DFT results

Q: What does rev-vdW-DF2 give for rutile MnF2 (space group P42/mnm)?
A: The mean atomic volume is 13 A^3/atom.
When MnF2 (P42/mnm) is measured, the volume is 13.11 Å³/atom (diffraction).

Q: What does r2SCAN+U give for AgCuIrO₄ (space group Imma)?
A: The DOS at EF with SOC is 0.55 per eV per atom.

Task: estimate the HSE result for AlS₃Y (space group Pnma).
Answer: calculated smallest valence-to-conduction band separation at the same k-point 3.46 eV and calculated Eg^SOC 3.17 eV

Task: estimate the r²SCAN result for Ca₂Ga₂S₃Se₂ (space group Pbca).
Answer: bulk modulus 41 GPa

Task: estimate the r²SCAN result for Yb4O4Se3 (space group C2/m).
Answer: Yb-site μ_spin magnitude (incl. SOC) 0.70 Bohr magnetons and total spin moment (SOC included) 2.95 μB per formula unit

Q: What does r2SCAN+rVV10 give for the (001) surface of La2AlSb4 (space group P-4m2) (ending in half a plane of Al over Sb)?
A: The surface energy is 1.1 J/m2.

Q: What does HSE give for AlCuIrPd (space group F-43m)?
A: The ΔHf is -0.6 eV per atom.

Q: What does r2SCAN+rVV10 with HSE06 band edges give for P42/mnm RuO2(100) on Fd-3m Bi2Sn2O7(110) (remark: this method failed a lab check: a barrier's change between two metals on one substrate)?
A: The p-type SBH is 2.14 eV.

Q: What does HSE06 fit to orders, Monte Carlo give for MnO (space group R-3m) (transition: Néel) (remark: from a model that lacks a coupling along its rows)?
A: The Néel temperature from HSE06 energy mapping is 143 K.
Experimentally, MnO (Fm-3m) has a Néel temperature of 120 K (neutron diffraction).

Q: What does r2SCAN with HSE06's shift give for amorphous In₆Ga₅Ge₁₇Te₇₂ (at.%) (remark: a learned potential made the glass; this method failed a lab check: Tauc gap, between like materials)?
A: The calculated Tauc optical gap is 0.639 eV.

Q: What does MACE-MPA-0 (machine-learned potential) give for Cd₂GeO₄ (space group I-42m) (remark: without LO-TO splitting)?
A: The highest-frequency Γ mode without LO–TO splitting is 706 cm-1.

Q: What does HSE give for L21 Fe₂GaMn (space group Fm-3m) (remark: not the ground state; doubtful)?
A: The mean atomic volume is 14 A^3/atom.